{"formula": "Ba3Au", "sg": "R-3m", "xc": "isotropic Eliashberg theory in PBEsol", "superconducting temperature by isotropic Eliashberg theory [K]": 0.0}
{"formula": "BaZn7S8", "sg": "P-4m2", "xc": "DFT (r2SCAN)", "net magnetic moment [μB/atom]": 0.0}
{"formula": "zinc-blende ZnS", "sg": "F-43m", "xc": "PBE+U", "calculated smallest direct gap [eV]": 2.620, "observed": "band gap 3.8 eV (cubic, single crystal)"}
{"formula": "Ir2LaGe2", "sg": "I4/mmm", "xc": "DFT (r2SCAN)", "phonon-limited resistivity at 300 K along the best direction in r2SCAN [μΩ cm]": 9.54, "ratio of the highest to the lowest resistivity by direction in r2SCAN": 3.46, "phonon-limited resistivity at 77 K by Ziman's formula in r2SCAN [μΩ cm]": 3.20, "rise of the phonon-limited resistivity with temperature at 300 K in r2SCAN [% per K]": 0.36, "Drude lifetime of the electrons at 300 K in r2SCAN [fs]": 16.0, "plasma energy in r2SCAN [eV]": 4.11}
{"formula": "CuPdNa2H6", "sg": "Fm-3m", "xc": "r²SCAN with the coupling to phonons", "Sommerfeld coefficient γ in r2SCAN [mJ/(mol K²)]": 3.97}
{"formula": "ZB indium(III) phosphide", "case": "uniaxial strain ε = -0.75% along [001]", "xc": "GFN1-xTB (tight binding)", "volume [Å³/atom]": 27, "observed": "unstrained InP (F-43m): volume 25.41 Å³/atom (diffraction)"}
{"formula": "AuYSi", "sg": "P-6m2", "xc": "DFT (r2SCAN)", "bulk modulus [GPa]": 105}
{"formula": "hafnium monohydride", "sg": "P4/nmm", "xc": "DFT (r2SCAN)", "density [g/cm³]": 11.95, "cohesive energy [eV/atom]": 4.74, "states at Fermi level [per eV per atom]": 0.49}
{"formula": "ringwoodite (magnesium orthosilicate)", "case": "(001) in-plane biaxial strain of +0.8%", "xc": "DFT (LDA)", "calculated band gap [eV]": 4.9, "observed": "unstrained Mg2SiO4 (forsterite, Pnma): band gap 8.4 eV (single crystal)"}
{"formula": "Co2ZrHf", "sg": "Fm-3m", "case": "double counting: fixed, kelvin: 600", "xc": "PBEsol+DMFT at 600 K with a fixed double counting, paramagnetic", "paramagnet's gap by DMFT [eV]": 0.0, "mass enhancement by DMFT": 1.6, "electronic heat capacity coefficient γ by DMFT, per formula unit [mJ/(mol K²)]": 16.2, "paramagnet's largest lasting local moment along one axis by DMFT [μB]": 0.4, "largest instantaneous local moment along one axis by DMFT [μB]": 1.48}
{"formula": "D022 VAl3", "sg": "I4/mmm", "case": "-0.8% uniaxial strain along [110]", "xc": "DFT (PBEsol)", "remark": "without LO-TO splitting", "highest zone-center phonon frequency [cm-1]": 406}
{"formula": "SnMgO2", "sg": "P-4m2", "case": "at the lattice parameters of MgZnO2", "xc": "HSEsol", "calculated band gap [eV]": 0.0}
{"formula": "Cs2AlCl5", "sg": "C2/m", "xc": "r²SCAN+rVV10", "calculated least direct gap [eV]": 5.45}
{"formula": "HgSeO2F", "sg": "P-1", "xc": "the Bethe-Salpeter equation (on r²SCAN's bands)", "binding energy of the lowest singlet exciton by the Bethe-Salpeter equation [eV]": 0.931, "height of the first bright exciton above the lowest singlet [meV]": 0.000, "total oscillator strength of the first bright exciton [per nm³]": 5.02, "best-polarised oscillator strength of the first bright exciton [per nm³]": 15.1, "height of the lowest singlet exciton above the lowest triplet [meV]": 666.7}
{"formula": "BaSrGa4", "sg": "P6/mmm", "xc": "r²SCAN, for the best-conducting or the mean polarisation", "energy of the lowest plasmon for the best-conducting or the mean polarisation [eV]": 2.19}
{"formula": "LuBaLiSe3", "sg": "Cmcm", "xc": "r²SCAN+rVV10", "lattice thermal conductivity in its best direction at 300 K by the Boltzmann equation in r2SCAN [W/(m K)]": 3.23}